Calculated properties

[DFT-r2SCAN] Hf (Fm-3m, #225): mean atomic volume = 22.4 Å³ per atom [lab value: Hf (P63/mmc): volume 22.38 Å³/atom (diffraction)]
[G₀W₀@r2SCAN] gamma-MnO2 (C2/m, #12), start: r²SCAN: fundamental gap from single-shot GW on top of r²SCAN = 1.53 eV, minimum spin-conserving direct band gap (r2SCAN+G0W0) = 1.77 eV, energy separation between the spin-up and spin-down valence band maxima in single-shot GW starting from r2SCAN = 0.41 eV [lab value: MnO2 (β, P42/mnm): band gap 0.26 eV]
[r2SCAN+rVV10] SnPO3F (Pnma): highest zone-centre vibrational wavenumber excluding the longitudinal-optical (LO) shift = 1200 1/cm, dominant Raman peak position (120–400 cm⁻¹ window) = 272 1/cm, scattering efficiency S of the strongest band at Raman shifts from 120 to 400 cm⁻¹ = 88.8 10⁻⁹ per cm and steradian, combined scattering efficiency of all Raman peaks from 120 to 400 cm⁻¹ (longitudinal optical phonons omitted) = 135.4 10⁻⁹ per cm and steradian, area of the dominant Raman band in the 120–400 cm⁻¹ window normalised to the whole-spectrum area = 35 %
[PBEsol+DMFT at 600 K, paramagnetic] LaYNi2O6 (R3, #146), double counting: following, kelvin: 600: DMFT band gap in the paramagnetic phase = 0.8 eV, maximum persistent local moment μ_loc (one Cartesian component, paramagnetic DMFT) = 1.6 Bohr magnetons, largest DMFT instantaneous on-site magnetic moment (z component) = 1.73 Bohr magnetons
[PBE+D3(BJ)] SrAlSi (P-6m2, #187): near-Fermi-level density of states (DOS, window half-width ≈ 0.2 eV) = 0.410 states/eV per atom, mean carrier speed at the Fermi energy = 5.777 10⁵ m/s
[DFT-r2SCAN] PtAl5 (P4/mmm, #123): mean atomic volume = 15.5 Å³ per atom
[DFT-r2SCAN] gupeiite (Fe3Si): highest magnetic moment on any atom = 2.65 Bohr magnetons, Js = 1.72 T, spin polarization ratio at the Fermi energy (absolute value) = 40 %, energy gain of the FM state over the most stable alternative spin configuration = 80 meV per magnetic atom [lab value: ordered moment 2.3 μB (D03, for Fe, B site, approximate, neutron diffraction), saturation magnetisation 1.24 T]
[DFT-r2SCAN] MgNb4Sn2Si (I4/mcm, #140): magnetic moment per atom = 0.00 Bohr magnetons per atom